{"formula": "YPd0.238Ni0.762Al", "sg": "P-62m, #189", "case": "random solid solution", "xc": "r2SCAN", "volume [Å³/atom]": 18}
{"formula": "VW4NbC6", "sg": "P-6m2, #187", "xc": "PBEsol", "volume [Å³/atom]": 10}
{"formula": "ZrAgZnIn", "sg": "Pmmm", "xc": "r2SCAN", "volume [Å³/atom]": 19}
{"formula": "Sn4Mo3ReW4", "sg": "Amm2, #38", "case": "(100) in-plane biaxial strain of +1.5%", "xc": "PBEsol", "volume [Å³/atom]": 19}
{"formula": "indium digermanate", "sg": "Fd-3m, #227", "xc": "r²SCAN+rVV10", "volume [Å³/atom]": 10, "experiment": "In2Ge2O7 (C2/m): volume 12.73 Å³/atom (300 K, diffraction)"}
{"formula": "C8H13ClN2O4Pd", "sg": "P21/m, #11", "xc": "r²SCAN+rVV10", "volume [Å³/atom]": 10}
{"formula": "ScPt5Sn2", "sg": "I4/mmm", "xc": "PET-OMAD-S (machine-learned potential)", "volume [Å³/atom]": 17}
{"formula": "C7H7ClCoN2O4", "sg": "C2/c", "xc": "r²SCAN+rVV10", "volume [Å³/atom]": 10, "experiment": "volume 10.48 Å³/atom (295 K, diffraction)"}
{"formula": "Sn2CdZnP2As2", "sg": "C2, #5", "xc": "HISS", "volume [Å³/atom]": 25}
{"formula": "SnCuPt6", "sg": "Fm-3m, #225", "xc": "r2SCAN", "volume [Å³/atom]": 15}
{"formula": "NaBiZn2F8", "sg": "Cmmm", "xc": "r2SCAN", "volume [Å³/atom]": 14}
{"formula": "ScNb2O6", "sg": "P21/c", "xc": "r2SCAN", "volume [Å³/atom]": 12}
{"formula": "LiNbO3-type zinc metatitanate", "xc": "PBEsol", "volume [Å³/atom]": 10}
{"formula": "Ba2Au7Bi", "sg": "P-4m2", "xc": "r2SCAN", "volume [Å³/atom]": 25}
{"formula": "(C10H10N2I)(PF6)", "sg": "C2/m, #12", "xc": "r²SCAN+rVV10", "volume [Å³/atom]": 12, "experiment": "volume 12.43 Å³/atom (170 K, diffraction)"}
{"formula": "HfKCl3", "sg": "P63/mmc, #194", "xc": "PET-OMat-S (machine-learned potential)", "volume [Å³/atom]": 27}
{"formula": "CsDyCdTe3", "sg": "Cmcm", "xc": "HSEsol", "volume [Å³/atom]": 37}
{"formula": "C14H18Br2At2N2", "sg": "P-1", "case": "-1.5% uniaxial strain along [100]", "xc": "r2SCAN", "volume [Å³/atom]": 13}
{"formula": "pyrite-type silicon diphosphide", "sg": "Pa-3, #205", "xc": "optB88-vdW", "volume [Å³/atom]": 16, "experiment": "volume 15.28 Å³/atom (diffraction)"}
{"formula": "InPd5Zr4", "sg": "P4/mmm, #123", "xc": "SevenNet-l3i5 (machine-learned potential)", "volume [Å³/atom]": 19}
{"formula": "C14H32Cl8Fe2N4O6", "sg": "P-1, #2", "xc": "r²SCAN+rVV10", "volume [Å³/atom]": 10}
{"formula": "rock salt tantalum(IV) carbide", "case": "spin-restricted", "xc": "r2SCAN", "volume [Å³/atom]": 11, "experiment": "TaC (Fm-3m): volume 11.04 Å³/atom (diffraction)"}
{"formula": "Al3InSb3As", "sg": "P3m1, #156", "case": "(11-20) in-plane biaxial strain of -1%", "xc": "HSE06", "volume [Å³/atom]": 29}
{"formula": "SnMo3S7Se", "sg": "P3m1, #156", "xc": "rVV10", "volume [Å³/atom]": 20}